DFT results

Formula, Space group, Case, lab value, Theory, Result
orthorhombic Sn3MgO4, Pmm2, "two-dimensional crystal, 2 layers", -, LDA, cleavage energy 0.45 J/m2
tetragonal MgSb2O6 (magnesium antimonate), P42/mnm, -, "density = 5.99 g/cm³ (byströmite, calculated from X-ray cell)", r2SCAN, density 5.99 g/cm³; energy above competing phases -139 meV/atom; cohesive energy 4.60 eV/atom
Ra2VO3F3, Cm, -, -, r2SCAN, net magnetic moment 0.00 μB/atom
Na2SnSe3, Imm2, -, -, r²SCAN+rVV10, net magnetic moment 0.00 μB/atom
tetragonal UNBr (uranium nitride bromide), P4/nmm, -, -, PBEsol, "energy to lift an f electron into the empty bands, in the Hubbard-I limit 4.4 eV"
Ta2VN3, P-6m2, -, -, PET-MAD-S 1.6 (machine-learned potential), elastic constant C44 219.3 GPa; Poisson's ratio (Hill average) 0.188; longitudinal speed of sound in a polycrystal 7.016 km/s; transverse speed of sound in a polycrystal 4.350 km/s; elastic Debye temperature 660.0 K
cubic Mo (molybdenum), Im-3m, -, "plasma energy = 7.2 eV (295 K, Drude fit); Mo (Im-3m): product of resistivity and mean free path = 7.7 10⁻¹⁶ Ω m² (film, 295 K, by Fuchs' model, Fuchs-Sondheimer fit of resistivity against thickness)", AM05, "density of states within about 0.2 eV of the Fermi level 0.617 states/eV per atom; mean Fermi velocity 8.077 10⁵ m/s; Drude plasma energy (mean over directions) 8.830 eV; resistivity times mean free path, ρλ (mean over directions) 5.878 10⁻¹⁶ Ω m²"
γ-molybdenum monocarbide, P-6m2, at 15 GPa, -, PBEsol, volume 9.8 Å³/atom
Li4RuGe, Immm, -, -, r2SCAN, volume 13.8 Å³/atom
AlBP2, P-4m2, at 5 GPa, -, PBEsol, lowest optical phonon at the zone centre (negative if imaginary) 166.1 cm⁻¹; mean lattice thermal conductivity at 300 K 98.48 W/(m K); lattice thermal conductivity across the c axis at 300 K 108.0 W/(m K); lattice thermal conductivity along the c axis at 300 K 79.38 W/(m K); mean lattice thermal conductivity at 300 K with a single isotope of each element 99.86 W/(m K)
tetragonal Cu12K4Se11, I-42m, -, -, r²SCAN+rVV10, density 4.83 g/cm³; energy above competing phases 76 meV/atom; cohesive energy 3.52 eV/atom; states at Fermi level 0.43 per eV per atom
trigonal U2N2Se, P-3m1, -, "ordered moment = 2.3 μB (for U, 4 K, neutron diffraction)", r2SCAN, largest atomic moment 1.55 μB; magnetisation 0.00 T; size of the spin polarisation at Fermi level 0.0 %; lead of parallel spins over the best other order -12 meV per magnetic atom